DFT results

| Crystal | Symmetry | Case | Functional | Result | experiment |
|---|---|---|---|---|---|
| Al | Fm-3m | - | DFT (PBE) | DOS near EF (about ±0.2 eV) 0.383 states/eV per atom; mean Fermi speed 14.92 10⁵ m/s; Drude ħω_p (rms average over x, y and z) 12.45 eV; direction-averaged ρλ 5.009 10⁻¹⁶ Ω m² | plasma energy 14.76 eV (Drude fit to measurements, epsilon infinity taken as 1), product of resistivity and mean free path 7.6 10⁻¹⁶ Ω m² (single crystal, by Fuchs' model, residual resistivity against thickness) |
| GeSb2Se2Te2 | Imm2 | at a pressure of 2 GPa | DFT (PBEsol) | d_max from Sb to its first coordination shell 3.182 Å; ΔV/V -4.375 % | - |
| α-Ta2C | P-3m1 | +2% uniaxial strain along [0001] | DFT (PBEsol) | mean strain normal to the load axis -0.439 % | - |
| ScOI | P21/c | - | r2SCAN meta-GGA | calculated direct gap Eg^dir 2.33 eV | - |
| Li2Ge3ON4 | Pca2_1 | - | HSE06 hybrid DFT | calculated direct gap Eg^dir 4.45 eV | - |
| SnZnTe5 | I-4 | gap: own, wavelength: 589, thickness: 500 | r²SCAN+rVV10 with independent particles and r²SCAN+rVV10's gap | ion-clamped dielectric constant within the independent-particle approximation (IPA) 15.44 | - |
| zinc-blende boron phosphide | - | +1% uniaxial strain parallel to [111] | DFT (PBEsol) | length of lattice vector a 4.533 Å; crystallographic density Dx 2.980 g/cm3; mean nearest-neighbour distance 1.960 Å; shortest P nearest-neighbour distance 1.960 Å; d_max from P to its first coordination shell 1.972 Å; mean strain normal to the load axis -0.092 % | unstrained BP (sphalerite, F-43m): density 2.97 g/cm³ (theoretical (X-ray) density); unstrained BP (zinc blende, F-43m): a = 4.534 Å (single crystal, X-ray diffraction) |
| calcium metagermanate | Imma | - | HSE06 hybrid DFT | net magnetic moment μ 0.00 μ_B/atom | - |
| 6H-SiC | P63mc | +2.4% biaxial strain in the (11-20) plane | DFT (PBEsol) | lowest ω_opt(Γ) (< 0 if imaginary) 136.7 1/cm; κl,avg (300 K) 262.1 W m-1 K-1; κL (⊥ c, 300 K) 301.3 W m-1 K-1; lattice thermal conductivity in the c direction at 300 K 183.8 W m-1 K-1; orientation-averaged phonon thermal conductivity at 300 K for isotopically pure material 289.7 W m-1 K-1 | SiC (6H, P63mc): thermal conductivity 4.9 W/(cm K) (293 K, doping 1e17 cm-3); unstrained SiC (6H, P63mc): thermal conductivity 490 W/(m K) (single crystal, in the basal plane, 300 K, high purity), thermal conductivity 273 W/(m K) (single crystal, along c, 300 K, semi-insulating) |
| PdCs2F6 | Fm-3m | - | DFT (PBE) | crystallographic density Dx 4.08 g/cm3; energy above the convex hull of competing phases -113 meV/atom; cohesion energy 3.50 eV atom⁻¹ | - |
| LiYW2O8 | P2 | - | HSE06 hybrid DFT | calculated direct gap Eg^dir 5.14 eV | - |
| CuLi5S3 | P4/nmm | - | r2SCAN meta-GGA | formation energy from the elements -1.28 eV atom⁻¹ | - |